crystal; space group; case; measured; functional; remark; result
orthorhombic Fe1 Mo16 Ni31; #42; -; -; PBEsol; -; "modulus of elasticity in shear 105 GPa; elastic modulus 278 GPa"
SrSn4(PO4)6; R-3; -; -; r2SCAN; -; bulk modulus K 70 GPa
trigonal ZnTe (zinc telluride); #164; -; ZnTe (F-43m): volume = 28.08 Å³/atom (diffraction); rev-vdW-DF2; -; volume per atom 28.3 A^3/atom
Hg3BeSe4; I-42m; -; -; r2SCAN+rVV10; may be too low, without LO-TO splitting; highest phonon frequency ω_max 465 cm^-1
As2 S1 Te2; -; 2D sheet, two layers, turned 180°, Te over S; -; HSE06+D3; -; VBM depth below vacuum 5.05 eV
YAu2Ge2; I4/mmm; at 6 GPa; -; PBEsol; -; computed electronic band gap 0.00 eV
ZrIr2SSe5; Cm; at 4.5 GPa; -; rVV10; -; density of states within about 0.2 eV of the Fermi energy 0.487 states/eV per atom
Mn2SnO6; P-31m; start: r²SCAN; -; DFT (r2SCAN); -; r2SCAN mean-field band gap underlying one-shot GW 1.75 eV
rhombohedral Ba4 Cu1 O12 W2 Y1; #166; -; -; r2SCAN; -; bulk modulus K 126 GPa
monoclinic Ga1 O4 Sc1 Zn1; #10; -; -; r2SCAN; -; computed electronic band gap 3.04 eV
tetragonal Ag1 Al1 Se4 Si1; #82; at 300 K; -; r2SCAN+rVV10; -; "median heat-carrier MFP 52 nm; v_median of heat-carrying phonons 1.8 km/s; median heat-carrier lifetime 26 ps"
monoclinic Br2 I1 In1; #8; -; -; rVV10; -; volume per atom 34.8 A^3/atom
orthorhombic K2 Mn1 Se2; #72; -; -; r2SCAN+rVV10; -; "mean Bader basin volume V_Bader of K 22.7 Å^3; mean Bader basin volume V_Bader of Mn 14.0 Å^3; mean Bader basin volume V_Bader of Se 43.6 Å^3"
rhombohedral Ca1 Mn1 O8 Se2; #148; -; -; r2SCAN with spin–orbit coupling; -; "magnetocrystalline anisotropy constant -0.096 MJ/m³; magnetocrystalline energy -0.091 meV per magnetic atom; net spin magnetization 0.39 T"
Cd3(BO3)2; P-1; -; -; r2SCAN; -; "band gap pressure coefficient 29.2 meV/GPa; computed band gap volume deformation potential -3.08 eV; bulk modulus 105 GPa"
TiPtCu2Zn; P21/m; -; -; r2SCAN; -; density of electronic states at εF 0.39 per eV per atom